Simulation summary

Formula & Space group & System & Theory & Remark & Result & expt. \\
\hline
ZrZnAl$_{2}$ & P4/mmm, No. 123 & - & DFT (r2SCAN) & - & modulus of rigidity (G) 86.0 GPa; modulus of elasticity 205 GPa; transverse contraction ratio 0.19; theoretical density 5.23 g/cm^3; bulk modulus 112 GPa; universal anisotropy index A^U 0.01 & - \\
Rb$_{2}$MnVF$_{6}$ & Fm-3m, No. 225 & - & r2SCAN+U & - & ΔE$_{hull}$ 2 meV atom⁻¹; theoretical density 4.34 g/cm^3 & - \\
As$_{2}$Se$_{3}$ & P-3m1, No. 164 & - & rev-vdW-DF2 & doubtful & directional harmonic mean hole mass ⟨1/m$_{h}$*⟩⁻¹ 0.504 m_0 & - \\
Sc$_{3}$As$_{2}$Se & Immm, No. 71 & - & DFT (r2SCAN) & - & avg. Bader charge (Sc) 1.66 e; avg. Bader charge (As) -1.77 e; avg. Bader charge (Se) -1.43 e & - \\
PbMg8Cd7O16 & P-1 & - & a fit to the RPA's screening (on r2SCAN's bands) & - & reciprocal screening length 1.41 Å⁻¹ & - \\
LiYGe$_{2}$Se$_{4}$ & Cm, No. 8 & - & DFT (r2SCAN) & - & V/N 23.5 Å3/atom & - \\
CdPb$_{4}$SSe$_{4}$ & I-4m2, No. 119 & same cell size and shape as CdHg$_{4}$SSe$_{4}$ & hybrid DFT (HSE06) & - & calculated minimum direct band gap 0.256 eV & - \\
RaLa$_{2}$Fe$_{2}$O$_{7}$ & I4/mmm, No. 139 & - & r2SCAN+U & - & ΔE$_{hull}$ 0.0 meV atom⁻¹; theoretical density 7.35 g/cm^3; formation energy per atom including spin-orbit coupling -2.839 eV per atom & - \\
C18H34Ge4S2 & P-1 & - & r2SCAN+rVV10 & - & closest C–H contact distance 1.08 Å; minimum C–C interatomic distance 1.38 Å; closest C–S contact distance 1.72 Å; closest Ge–C contact distance 1.94 Å & - \\
Cu3Au-type VIr$_{3}$ & - & neutral vanadium monovacancy, V-rich growth conditions & DFT (r2SCAN) & - & energy of formation with atoms fixed at their unrelaxed positions 3.59 eV; net moment change 0.0 μ_B & - \\
ordered CaNi$_{2}$Sb$_{1.5}$As$_{0.5}$ & P-4m2, No. 115 & - & DFT (r2SCAN) & - & plasma energy ħω_p 3.73 eV; root-mean-square Fermi velocity 4.43 ×10⁵ m/s; figure of merit ρ$_{0λ}$ 17.2 ×10⁻¹⁶ Ω m²; minimum plasma frequency 2.86 eV; max. plasma freq. 4.10 eV; ρλ product along the best axis 14.5 ×10⁻¹⁶ Ω m² & - \\
BaIrZn$_{2}$Sn & P4/mmm, No. 123 & - & DFT (r2SCAN) & - & N(E$_{F}$) 0.58 per eV per atom & - \\
Y$_{2}$Zn$_{2}$Se$_{5}$ & P-4m2, No. 115 & - & r2SCAN+rVV10 & - & theoretical density 5.42 g/cm^3; signed distance to the hull of all other phases (positive above) 20 meV atom⁻¹; cohesive energy per atom 4.41 eV per atom & - \\
HgSO$_{4}$ & Pmn2$_{1}$, No. 31 & - & DFT-PBE & - & calculated E$_{g}$ 1.41 eV & band gap = 4.13 eV (298 K, UV-Vis-NIR transmittance) \\
PtTi$_{4}$Al$_{5}$ & P4/m, No. 83 & uniaxial [001] strain of +2.4% & DFT (r2SCAN) & - & V/N 15.8 Å3/atom & - \\
AuInTe2 & I-42m & - & r2SCAN + SOC & - & σ/τ at zero doping and T = 900 K 0.0025 ×10¹⁸ per Ω m s & - \\
Ce3B2N4 & Immm & - & hybrid DFT (HSE06) & - & largest absolute integrated magnetization in any Ce atomic sphere 0.94 μ_B & - \\
YRh4B4 & P42/nmc & - & DFT (r2SCAN) & - & average linear thermal expansion coefficient at 100 K 3.9 ppm/K; average linear thermal expansion coefficient at 200 K 6.6 ppm/K; average linear thermal expansion coefficient at 300 K 8.0 ppm/K; average linear thermal expansion coefficient at 400 K 8.7 ppm/K; average linear thermal expansion coefficient at 500 K 9.0 ppm/K; average linear thermal expansion coefficient at 700 K 9.4 ppm/K & - \\
fluorite-type NiSi$_{2}$(111) on a tetragonal Ca$_{4}$As$_{2}$O(001) substrate & - & - & r2SCAN+rVV10 with HSE06 band edges & this method failed a lab check: a barrier's change between two metals on one substrate & E$_{c}$ − E$_{F}$ at the interface 0.79 eV; E$_{F}$ − E$_{v}$ at the interface 1.07 eV & - \\
MgZnSe2 & R3m & - & optPBE-vdW & - & enthalpy of formation -1.02 eV per atom & - \\
Sc$_{2}$In$_{2}$Se & R-3m, No. 166 & - & DFT-PBEsol & - & V/N 23.1 Å3/atom & - \\
PtInGe & F-43m, No. 216 & - & DFT (r2SCAN) & - & modulus of rigidity (G) 22 GPa; modulus of elasticity 63 GPa & - \\
BaNaN & I4mm & - & RPA@r2SCAN & doubtful: it includes the strain energy of another functional's geometry & enthalpy of formation 0.26 eV per atom & - \\
Li$_{2}$RaSiSe$_{4}$ & I-42m, No. 121 & - & DFT-PBEsol & - & enthalpy of formation -1.20 eV per atom & - \\
C$_{12}$H$_{12}$CoN$_{4}$O$_{4}$ & C2/c, No. 15 & - & r2SCAN+rVV10 & - & V/N 9.5 Å3/atom & - \\
Pd$_{5}$Ag$_{2}$Bi$_{2}$ & C2/m, No. 12 & - & DFT (r2SCAN) & - & electronic density of states N(E$_{F}$) with SO coupling 0.52 per eV per atom & - \\
Bi4Ru2O11 & P-1 & (001) surface, ending in half a plane of O over O, from the bulk band edges & DFT (r2SCAN) & - & surface electron affinity χ 5.27 eV & - \\
AuGe$_{2}$SiP$_{4}$ & Fmm2, No. 42 & - & SevenNet-0 (machine-learned potential) & - & enthalpy of formation -0.12 eV per atom & - \\
CICl$_{2}$F$_{3}$ & Cmce, No. 64 & - & r2SCAN+rVV10 & - & calculated E$_{g}$ 2.44 eV & - \\
VNi$_{2}$Ga & P4/mmm, No. 123 & - & DFT-PBEsol & - & K$_{0}$ 199 GPa & - \\
CsAlW2O8 & P-3m1 & - & DFT (r2SCAN) & - & m$_{e}$* 5.20 m_0 & - \\
Tl$_{2}$Sc$_{2}$TeS$_{6}$ & C2/m, No. 12 & evaluated at temperature T = 300 K & r2SCAN+rVV10 & - & median heat-carrier speed in the least thermally conductive direction 1.2 km/s; median lifetime of heat-carrying phonons along the direction of lowest thermal conductivity 12 ps & - \\